We ran r²SCAN+rVV10 on Na<sub>2</sub>MgH<sub>4</sub> (space group I4/mmm) and found that its E<sub>f</sub> is -0.30 eV atom⁻¹.
When VMoO<sub>5</sub> (space group P4/nmm) is calculated with r²SCAN+U, the maximum local magnetic moment is 0.66 μ_B, the magnetisation μ<sub>0M</sub> is 0.00 T and the energy gain of the FM state over the most stable alternative spin configuration is -23 meV per magnetic atom. In experiments on VMoO5 (P4/n), the ordered moment is 0.41 μB (for V, 2 K, neutron powder diffraction).
We ran GGA-PBEsol on AuSn<sub>3</sub> (space group Pm-3m) and found that its V/N is 23.7 Å³ per atom.
We ran r2SCAN meta-GGA on eta-Ti<sub>3</sub>N<sub>2</sub> and found that its ρ<sub>calc</sub> is 5.11 g/cc, its signed distance to the hull of all other phases (positive above) is 10 meV/atom, its atomization energy per atom is 6.39 eV atom⁻¹ and its electronic DOS g(E<sub>F</sub>) is 0.35 per eV per atom.
We ran GGA-PBEsol on Fe<sub>2</sub>PtNi<sub>9</sub> (space group P4/mmm) and found that its total magnetic moment per atom is 0.95 μB per atom.
We ran GGA-PBE on ThCo<sub>4</sub>P<sub>3</sub> (space group P4/mmm) and found that its ρ<sub>calc</sub> is 8.38 g/cc, its signed distance to the hull of all other phases (positive above) is 55 meV/atom, its atomization energy per atom is 5.43 eV atom⁻¹ and its electronic DOS g(E<sub>F</sub>) is 0.75 per eV per atom.
We ran rev-vdW-DF2 on SrIF (space group P4/nmm) and found that its IP of the freestanding monolayer is 6.88 eV, its net sheet magnetisation of a free-standing layer is 0 μB per nm², its calculated offset of the lowest direct gap above the band gap E<sub>g</sub> in a free-standing single layer is 0.05 eV and its calculated ΔE<sub>g</sub> (free-standing 1L − bulk) is 0.17 eV.
When LiPO3 (space group R-3c) is calculated with LAK (remark: doubtful: it includes the strain energy of another functional's geometry), the E<sub>f</sub> is -2.28 eV atom⁻¹. In experiments on LiPO3 (monoclinic, P2/c), the formation enthalpy is -1254.8 kJ/mol (298 K).